Calculated properties

compound  symmetry  case  method  remark  result  measured
Au<sub>3</sub>Sb<sub>2</sub>  -  (0001) slab, about 8 Å thick, with Pt for the outermost Au  HISS  -  calculated E<sub>g</sub> 0.00 eV  -
tetragonal Pt<sub>3</sub>Ir  No. 123  -  SCAN+rVV10  -  near-Fermi-level density of states (DOS, window half-width ≈ 0.2 eV) 1.366 states/eV per atom  -
trigonal BaZnO<sub>2</sub> (barium zincate)  No. 152  -0.8% biaxial strain in the (10-10) plane  PET-MAD-S 1.6 (machine-learned potential)  -  volume per atom 16.7 A^3/atom  unstrained BaZnO2 (P3121): volume 16.84 Å³/atom (diffraction)
monoclinic Co<sub>5</sub>Sr<sub>6</sub>O<sub>15</sub>  No. 5  -  r2SCAN+U  -  elastic stiffness constant C<sub>44</sub> 51.9 GPa; elastic stiffness constant C<sub>55</sub> 86.2 GPa; elastic stiffness constant C<sub>66</sub> 48.6 GPa; elastic stiffness constant C<sub>15</sub> -39.7 GPa; elastic stiffness constant C<sub>25</sub> 2.1 GPa; elastic stiffness constant C<sub>35</sub> -10.5 GPa  -
Pd2Ga  Pnma  -  optB86b-vdW  -  volume per atom 14.7 A^3/atom  volume 14.54 Å³/atom (diffraction)
orthorhombic MgVO<sub>5</sub>As  No. 19  at 600 K  r2SCAN meta-GGA  -  κ<sub>L</sub>,a 1.1 W m-1 K-1; κ<sub>L</sub> along b 1.1 W m-1 K-1; κ<sub>lat</sub> (c axis) 1.6 W m-1 K-1  -
cubic Cs<sub>2</sub>SnI<sub>6</sub> (cesium tin(IV) iodide)  No. 225  -  optB86b-vdW  -  ΔE<sub>f</sub> -0.96 eV per atom  -
(100)-oriented monoclinic Ga<sub>16</sub>PdSr<sub>7</sub>Te<sub>16</sub>Se<sub>16</sub> surface  No. 5  -  r2SCAN meta-GGA  -  surface energy per unit area 0.23 J/m2  -
tetragonal Be<sub>2</sub>SrN<sub>2</sub>  No. 140  C substituting for N (C<sub>N</sub>), in the growth that favours it most  r2SCAN with HSE06 band edges  -  formation energy with the Fermi level at midgap 1.62 eV  -
monoclinic Ga<sub>3</sub>Cr<sub>4</sub>Ti<sub>2</sub>C<sub>3</sub>  No. 15  -  r2SCAN meta-GGA  -  largest local spin moment inside an integration sphere 1.50 Bohr magnetons; energy of the lowest competing magnetic order relative to the lowest altermagnetic order -125 meV per magnetic atom  -
hexagonal CuSrSb  No. 194  O substituting for Sb (O<sub>Sb</sub>)  r2SCAN+rVV10 with HSE06 band edges  -  acceptor level (0/−1) above E<sub>v</sub> 0.05 eV; acceptor level (0/−1) below E<sub>c</sub> 0.35 eV  -
monoclinic Y<sub>6</sub>Si<sub>2</sub>PTe<sub>3</sub>  No. 12  -  r2SCAN+rVV10  metallic, and in good metals electrons carry most of the heat  bulk-to-shear modulus ratio 1.51; longitudinal wave velocity 5.07 km/s; speed of sound (transverse waves) 3.01 km/s; Debye sound velocity v<sub>D</sub> 3.33 km/s; characteristic Debye temperature Θ 332 K; minimum lattice thermal conductivity κ<sub>min</sub> 0.69 W m-1 K-1  -
LaVO3  Pnma  -  r2SCAN+U  -  ΔE<sub>f</sub> -3.27 eV per atom  -
monoclinic Tl<sub>2</sub>Rb<sub>2</sub>Se<sub>3</sub>  No. 12  -  r2SCAN+rVV10  -  ΔE<sub>f</sub> -0.79 eV per atom  -
tetragonal Ga<sub>2</sub>Ni<sub>6</sub>N  No. 123  -  r2SCAN meta-GGA  -  V<sub>zz</sub> at the Ga nucleus 0.85 ×10²¹ V/m²; η<sub>Q</sub>(Ga) 0.00; Ga quadrupolar coupling magnitude 3.53 MHz; highest nuclear quadrupole resonance frequency of gallium 1.77 MHz; V<sub>zz</sub> at the N nucleus 1.68 ×10²¹ V/m²; η<sub>Q</sub>(N) 0.00  -
FeSi2  Cmce  Ta substituting for Fe (site 2 of 2), 1 in 16  r2SCANh  -  calculated highest occupied to lowest unoccupied eigenvalue gap 1.063 eV; total spin magnetic moment of the cell 1 Bohr magnetons; largest atomic spin magnetic moment 1.375 Bohr magnetons  -
cubic Bi<sub>3</sub>Ba<sub>4</sub>  No. 220  -  r2SCAN meta-GGA  -  ρ(300 K) 200.0 μΩ-cm  -
piemontite (Ca<sub>2</sub>MnAl<sub>2</sub>Si<sub>3</sub>O<sub>13</sub>H)  -  (001) face, outermost layer H (out of O<sub>2</sub>H), subsurface O, O (out of CaO) and 2 Al, from the bulk band edges  r2SCAN+U  -  E<sub>vac</sub> − E<sub>VBM</sub> 6.24 eV  -
trigonal IrAgCaF<sub>6</sub>  No. 163  -  r2SCAN meta-GGA  has imaginary modes  minimum phonon frequency (negative if imaginary) -16 cm^-1; largest phonon frequency in the Brillouin zone 535 cm^-1; highest Γ-point LO phonon wavenumber 535 cm^-1  -
rhombohedral ordered Rb<sub>0.5</sub>Li<sub>0.5</sub>BeCl<sub>3</sub>  No. 148  -  r2SCAN+rVV10  -  ΔE<sub>f</sub> -1.87 eV per atom  -
Na2ZnSiO4  Pna21  -  r2SCAN meta-GGA  -  energy separation ΔE to the next valence band 0.00 eV  -
tetragonal CuSr<sub>2</sub>F<sub>6</sub>  No. 139  -  r2SCAN meta-GGA  -  conduction-band effective mass parallel to the ab plane 3.9 m₀  -
tetragonal Bi<sub>2</sub>GaLa<sub>7</sub>N<sub>2</sub>  No. 139  -  r2SCAN+rVV10  -  CIELAB lightness L* 67; a* value 2; b* value -3; chroma C* 4  -
tetragonal AlGaHgSe<sub>4</sub>  No. 82  -  r2SCAN+rVV10  -  electron band mass 0.19 m₀  -
alpha-tungsten disilicide  -  -  r2SCAN+rVV10  -  shear modulus of a randomly oriented polycrystal 211 GPa; polycrystalline elastic modulus E 489 GPa; ν (polycrystalline) 0.158; C<sub>11</sub> 457 GPa; C<sub>12</sub> 123 GPa; C<sub>13</sub> 100 GPa  shear modulus 204 GPa, Young's modulus 468 GPa, Poisson's ratio 0.14, C11 442.8 GPa, C12 121.7 GPa, C13 81 GPa
monoclinic Pt<sub>2</sub>Sr<sub>3</sub>O<sub>6</sub>  No. 15  n-type carriers  r2SCAN+SOC  The electrons are so heavy that they may hop rather than move in bands, which the calculation assumes  300 K Seebeck coefficient when doped to 1e+18 carriers per cubic centimeter -760 μV/K; 300 K Seebeck coefficient when doped to 1e+19 carriers per cubic centimeter -562 μV/K; 300 K Seebeck coefficient when doped to 1e+20 carriers per cubic centimeter -364 μV/K; 300 K Seebeck coefficient when doped to 1e+21 carriers per cubic centimeter -168 μV/K  -
rhombohedral TiIn<sub>3</sub>Y<sub>3</sub>S<sub>8</sub>  No. 166  -  r2SCAN+rVV10  -  shear modulus of elasticity 28.6 GPa; Young modulus 69.6 GPa; Poisson's ratio 0.22; crystal density 4.04 g/cm^3; bulk modulus −V(∂P/∂V) 40.2 GPa; universal anisotropy index (5G_V/G<sub>R</sub> + K<sub>V</sub>/K<sub>R</sub> − 6) 0.56  -
Ta (110)/1L-PtSe<sub>2</sub> contact  -  -  r2SCAN+rVV10 with HSE06 band edges  the sheet didn't stay whole; this method failed a lab check: a barrier's change between two contacts, against spectra  n-type barrier height 2.024 eV; p-type barrier height -0.283 eV  -
monoclinic zirconia  -  Ge–vacancy defect pair (Ge<sub>Zr</sub>–V<sub>Zr</sub>)  r2SCAN meta-GGA  the host may rearrange around Ge_Zr–v_Zr(-2)  metastable double acceptor level (−1/−2) above E<sub>v</sub> 1.01 eV; metastable triple acceptor level (−2/−3) above E<sub>v</sub> 1.41 eV  -
trigonal Sn<sub>2</sub>ScCsCl<sub>8</sub>  No. 147  -  r2SCAN+rVV10  -  average net Bader charge per Cs atom 0.89 e; average net Bader charge per Sc atom 2.00 e; average net Bader charge per Sn atom 1.33 e; average net Bader charge per Cl atom -0.69 e  -
rhombohedral PaTm<sub>3</sub>Cs<sub>3</sub>S<sub>8</sub>  No. 166  -  r2SCAN+rVV10  -  conduction-band effective mass parallel to the ab plane 0.58 m₀; electron effective mass m<sub>e</sub>* along the c direction 0.63 m₀  -
K4O(NO2)2  Ccce  -  HSE06 hybrid DFT  -  calculated min. direct gap 1.48 eV; calculated E<sub>g</sub>^SOC 1.48 eV; calculated lowest direct bandgap including spin-orbit interaction 1.48 eV  -